{"compound": "Al2S3 (aluminium sulphide)", "space_group": "Fddd", "method": "r2SCAN shifted to the HSE06 gap", "a-axis refractive index at 589 nm": 2.56, "refractive index at 589 nm for light polarized along b": 2.58, "refractive index along the c axis at 589 nm": 2.59}
{"compound": "BaN4Zr3", "space_group": "P63/mmc", "method": "r2SCAN", "free-carrier plasma frequency [eV]": 4.63, "square root of the mean-square Fermi velocity [×10⁵ m/s]": 6.91, "bulk resistivity × electron mean free path [×10⁻¹⁶ Ω m²]": 16.8, "minimum plasma energy ħω_p [eV]": 4.50, "largest principal plasma frequency [eV]": 4.70, "ρλ product along the best axis [×10⁻¹⁶ Ω m²]": 15.3}
{"compound": "Nb4S8Ti", "space_group": "P63/mmc", "method": "r2SCAN", "average Bader volume of Ti [Å3]": 9.3, "average Bader volume of Nb [Å3]": 13.2, "average Bader volume of S [Å3]": 22.0}
{"compound": "Mg4O9V2", "space_group": "P-3c1", "system": "for T = 600 K", "method": "r2SCAN", "phonon frequency below which 50% of the heat is carried [1/cm]": 97, "phonon frequency below which 90% of the heat is carried [1/cm]": 265}
{"compound": "CuF9Tl3Zn2", "space_group": "C2/m", "method": "r2SCAN", "effective valence band density of states (300 K) [per cm³]": 1.1e+20, "spacing between the uppermost valence band and the next one of like spin [eV]": 0.25, "absolute energy difference between the majority- and minority-spin VBMs [eV]": 0.25}
{"compound": "a-Si0.74Mg0.26Ox", "method": "r2SCAN+rVV10", "remark": "a learned potential made the glass", "density (d) [g/cc]": 2.421, "Young's modulus E [GPa]": 75.181, "average cation coordination number": 4.114, "average bond length d_avg [Å]": 1.732, "energy of formation [eV atom⁻¹]": -2.956}
{"compound": "hexagonal caesium nickel fluoride", "space_group": "P63/mmc", "system": "spins antiparallel between neighbouring (0001) planes", "method": "PBEsol", "largest single-site spin moment (m_max) [μ_B]": 1.646, "energy with respect to the ferromagnetically initialized state [meV per Ni atom]": 15.10, "expt.": "CsNiF3 (P63/mmc): ordered moment = 2.26 μB (for Ni, neutron diffraction)"}
{"compound": "B3CFeMn3", "space_group": "Pm", "method": "r2SCAN", "density of states within about 0.4 eV of the Fermi energy [states/eV per atom]": 0.366, "spin polarization near the Fermi level [%]": 5.96, "G_Hill [GPa]": 162.0, "Young's modulus (Voigt–Reuss–Hill average) [GPa]": 388.8, "largest single-site spin moment (m_max) [μ_B]": 2.757, "ν_VRH": 0.200}
{"compound": "Ni2SnZr2", "space_group": "P42/mnm", "method": "r2SCAN", "remark": "metallic, and in good metals electrons carry most of the heat", "K/μ": 2.10, "longitudinal wave speed cL [km s⁻¹]": 5.38, "transverse sound velocity [km s⁻¹]": 2.90, "average sound velocity [km s⁻¹]": 3.24, "characteristic Debye temperature Θ [K]": 375, "κ_min [W/m·K]": 0.94}
{"compound": "Ga6VY2", "space_group": "P-3m1", "method": "r2SCAN", "main component Vzz of the EFG tensor at Ga [×10²¹ V/m²]": -5.33, "EFG asymmetry (Ga)": 0.41, "absolute value of the nuclear quadrupole coupling constant of gallium [MHz]": 22.0, "highest NQR transition frequency for Ga [MHz]": 11.3}
{"compound": "ZnO", "space_group": "F-43m", "system": "-0.8% biaxial strain in the (110) plane", "method": "PBEsol", "volume per atom [Å^3/atom]": 12, "expt.": "unstrained ZnO (P63mc): volume = 11.90 Å³/atom (293 K, diffraction)"}
{"compound": "PPt3Y2", "space_group": "Fmmm", "method": "r2SCAN", "ρλ along the worst axis [×10⁻¹⁶ Ω m²]": 57.5}